DFT results

Cs2MnSe2 [Ibam, No. 72]
functional: DFT (PBE)
maximum local magnetic moment: 3.99 Bohr magnetons
saturation magnetization: 0.00 T
E(lowest non-FM order) − E(FM): -186 meV per magnetic atom

β-MoB2, +1% equibiaxial strain in (0001)
functional: DFT (PBEsol)
electron-phonon resistivity at 300 K: 9.7 μΩ cm
experimental value: unstrained MoB2 (hexagonal, P6/mmm): resistivity = 45 μΩ cm

RbCrSnS4 [Pm, No. 6]
functional: r2SCAN+rVV10
formation energy from the elements: -1.01 eV per atom

K2NiF4-type Sr2SnO4 [I4/mmm, No. 139]
functional: r2SCANh
computed direct band gap: 4.89 eV
calculated density: 5.77 g/cc
formation energy with respect to competing phases: 6 meV atom⁻¹
experimental value: Sr2SnO4 (Cmce): optical gap = 4.6 eV (roughly, at an unstated temperature, by optical absorption)

antifluorite Rb2Te [Fm-3m, No. 225], uniaxial strain ∥ [001]: -1%
functional: r2SCAN meta-GGA
calculated density: 3.177 g/cc
mean NN distance: 3.701 angstrom
shortest Rb nearest-neighbour distance: 3.701 angstrom
d_max from Rb to its first coordination shell: 3.701 angstrom
mean lateral strain ε_lat: 0.300 %
experimental value: unstrained Rb2Te (phase not stated): density = 3.62 g/cm³ (pycnometric)

ordered InP0.5As0.5 [I-42d, No. 122], (110) face, 12.9 Å slab
functional: DFT (PBEsol)
remark: doubtful: it includes the strain energy of another functional's geometry
surface energy per unit area: 0.60 J/m^2

perovskite KTiO2F
functional: r2SCAN+rVV10
formation energy from the elements: -3.14 eV per atom

LiCaSb2 [P4/nmm, No. 129]
functional: r2SCAN+rVV10
total magnetic moment per atom: 0.00 μ_B/atom

ScAu [Pm-3m]
functional: DFT (PBEsol)
atomic volume: 18.8 Å3/atom
experimental value: volume = 19.14 Å³/atom (diffraction)

KFeCl3 [Pnma], (001) surface, 7.1 Å film
functional: DFT (PBEsol)
mean NN distance: 2.514 angstrom
film thickness measured between the outermost atomic centers: 5.713 angstrom
shortest nearest-neighbor distance: 2.319 angstrom

LiCrO2 [I41/amd]
functional: r2SCAN meta-GGA
shear modulus: 124 GPa
elastic modulus: 296 GPa

Li2ZnSiS4 [Pc, No. 7], gap: HSE06, wavelength: 1030, thickness: 500
functional: an independent-particle absorption spectrum (r2SCAN+rVV10, shifted to HSE06's gap)
computed optical absorption edge minus bandgap: 0.36 eV
spread in the absorption edge across light polarizations: 0.11 eV
optical absorption coefficient α at 1030 nm: 0.00 per μm
photovoltaic efficiency limit for an absorber thickness of 500 nm: 0.0 %
1030 nm refractive index: 2.13
Δn(1030 nm): 0.019

ThSb2 [P4/nmm, No. 129], +1.5% equibiaxial strain in (110), other strain components zero
functional: DFT (PBEsol)
lowest Γ-point phonon frequency excluding acoustic modes (imaginary reported as negative): 46.46 cm⁻¹

Co2AlGe2 [P-3m1, No. 164], compare: mixture
functional: DFT (PBEsol)
electronic band gap from the PBE functional revised for solids (PBEsol): 0.00 eV

ordered Al0.5Ga0.5N [P4/mmm, No. 123]
functional: DFT (PBEsol)
computed VBM–CBM gap: 1.07 eV

Na4WO5 [P-1, No. 2]
functional: r2SCAN meta-GGA
static dielectric constant κ: 12.1

pyrite FeS2
functional: DFT (PBE)
formation energy from the elements: -0.53 eV per atom
experimental value: formation enthalpy = -0.6156 eV/atom (pyrite, 298.15 K)

AcAlSi [P-6m2, No. 187]
functional: DFT (PBEsol)
total magnetic moment per atom: 0.00 μ_B/atom

orthorhombic CaCl2 [Pnnm, No. 58]
functional: r2SCAN meta-GGA
formation energy from the elements: -2.74 eV per atom
experimental value: formation enthalpy = -795.8 kJ/mol

Zn2Se4O9 [C2]
functional: HSE06 hybrid DFT
computed direct band gap: 2.70 eV

FeSnF4 [I4, No. 79]
functional: r2SCAN+U
remark: the magnetic order is undecided
total magnetic moment per atom: 0.67 μ_B/atom

AlBP2 [P-4m2, No. 115]
functional: GW (G0W0@PBE)
computed minimum vertical band gap: 1.483 eV

Li2CN2 [I4/mmm, No. 139], under 9 GPa
functional: PBE0
computed VBM–CBM gap: 5.88 eV

double perovskite Ca2CrWO6
functional: r2SCAN+U
total magnetic moment per atom: 0.00 μ_B/atom

RbSbSiO5 [Pna21, No. 33]
functional: r2SCAN meta-GGA
largest e_33 over all crystal orientations: 0.54 C/m²
highest longitudinal piezoelectric charge constant: 3.1 pC/N
maximum piezoelectric voltage constant g_33: 39.5 mV m/N
highest piezoelectric charge constant in shear: 3.2 pC/N
piezoelectric d coefficient for hydrostatic loading: 1.0 pC/N
highest piezoelectric coupling k² for thickness-longitudinal vibration: 1.7 %

rock-salt ZrC [Fm-3m], +3.38% shear strain between [110] and [001]
functional: r2SCAN meta-GGA
electron-phonon resistivity at 300 K: 17.9 μΩ cm
experimental value: unstrained ZrC (Fm-3m): resistivity = 68 μΩ cm

cubic Li2S
functional: revPBE
atomic volume: 16.2 Å3/atom
experimental value: volume = 15.62 Å³/atom (diffraction)

HfTiC [R3m, No. 160]
functional: rev-vdW-DF2
DOS within ~0.2 eV of E_F: 0.601 states/eV per atom
Fermi-surface average of v_F: 3.161 10⁵ m/s

Na3TaS4 [P-43m, No. 215]
functional: HSE06 hybrid DFT
computed direct band gap: 4.41 eV
calculated density: 1.90 g/cc

SrMg2N2 [P-3m1, No. 164]
functional: DFT (PBEsol)
computed minimum vertical band gap: 1.845 eV

Cd2CoO4 [Fddd, No. 70], start: r²SCAN
functional: G0W0@r2SCAN
fundamental gap from single-shot GW on top of r²SCAN: 1.65 eV
smallest direct QP gap between same-spin bands from single-shot GW on r2SCAN: 1.80 eV
CBM exchange splitting ΔE_ex (G₀W₀/r²SCAN): 0.00 eV
exchange splitting of the valence band maximum from G₀W₀ on top of r²SCAN: 0.00 eV

Ac3CuGeO7 [P63, No. 173]
functional: r2SCAN meta-GGA
formation energy from the elements: -2.87 eV per atom